DFT results

## RuMo2Se4 [No. 2], Ru monovacancy, in the growth that favours it most
r2SCAN with HSE06 band edges results
remark: further charges may be stable
formation energy with Fermi level at valence band top (charge 0): 2.91 eV
formation energy with Fermi level at valence band top (charge -1): 3.08 eV
formation energy with Fermi level at valence band top (charge -2): 3.87 eV

## FeAuBrCl3 [No. 1]
r2SCAN+U+rVV10 results
mean electron mass: 16.00 m_e

## Ti2Ru3As2 [No. 160]
r2SCAN meta-GGA results
bulk modulus: 208 GPa

## cubic AlP (111)A on a cubic GaP (111)B substrate, lattice match 3
r2SCAN+rVV10 with dielectric-dependent hybrid r2SCAN band edges results
remark: not checked against measurements
valence offset (film less substrate): -0.69 eV
conduction offset (film less substrate): -0.45 eV
experiment: the interface of AlP with GaP (zincblende): valence band offset 0.55 eV (GaP's edge is the higher)

## C16H19N2Sb [No. 2]
r2SCAN+rVV10 results
mean Bader charge (N): -1.42 e
mean Bader charge (H): 0.04 e
mean Bader charge (C): 0.02 e
mean Bader charge (Sb): 1.66 e

## WTeSe [No. 187], at 300 K
r2SCAN+rVV10 results
lattice thermal conductivity within one 100 nm grain (a): 16 W/(m K)
lattice thermal conductivity within one 100 nm grain (b): 16 W/(m K)
lattice thermal conductivity within one 100 nm grain (c): 0.41 W/(m K)

## Ba2MgSi2O7 [C2/c], self-trapped electron
r2SCAN meta-GGA results
trapping energy: 0.05 eV
level below conduction band: 0.87 eV
distortion energy: 0.82 eV

## Hf–La–Zr–O glass (16.4 at.% Hf, 13.9 at.% La, 5.3 at.% Zr and 64.3 at.% O)
r2SCAN+rVV10 results
remark: a learned potential made the glass; this method failed its lab check; its conductivities tend to be low
Allen-Feldman thermal conductivity (100 K): 0.406 W/(m K)
Allen-Feldman thermal conductivity (150 K): 0.550 W/(m K)
Allen-Feldman thermal conductivity (200 K): 0.654 W/(m K)
Allen-Feldman thermal conductivity (250 K): 0.727 W/(m K)
Allen-Feldman thermal conductivity (400 K): 0.837 W/(m K)
Allen-Feldman thermal conductivity (500 K): 0.869 W/(m K)

## AgSn2BrCl4 [C2/m]
r2SCAN+rVV10 results
mean electron mass: 0.59 m_e

## ordered CaZn0.5Cd1.5GaAl [No. 5]
DFT (PBEsol) results
lowest optical phonon at the zone centre (negative if imaginary): 48.49 cm⁻¹

## Na4Zr2Si3O12 [R-3c]
r2SCAN meta-GGA results
volume: 13 Å³/atom
experiment: volume 12.56 Å³/atom (diffraction)

## Zr2Mn3Ge [No. 194]
r2SCAN meta-GGA results
volume: 17 Å³/atom

## ordered In0.8Al0.2P0.2As0.8 [No. 119]
PET-OMAD-S (machine-learned potential) results
lowest optical phonon at the zone centre (negative if imaginary): 44.86 cm⁻¹
mean lattice thermal conductivity at 300 K: 13.93 W/(m K)
lattice thermal conductivity across the c axis at 300 K: 16.05 W/(m K)
mean lattice thermal conductivity at 300 K with a single isotope of each element: 13.95 W/(m K)

## α′-Ag3In
SCAN results
density of states within about 0.2 eV of the Fermi level: 0.286 states/eV per atom
mean Fermi velocity: 13.04 10⁵ m/s

## melilite-type Pr2Be2GeO7, at 300 K
r2SCAN meta-GGA results
frequency below which heat is carried in 100 nm grains (50%): 74 cm-1
frequency below which heat is carried in 100 nm grains (90%): 211 cm-1

## MnScSe3 [No. 12]
r2SCAN meta-GGA results
nearest neighbours (Mn–Se): 2.49 Å
nearest neighbours (Sc–Se): 2.66 Å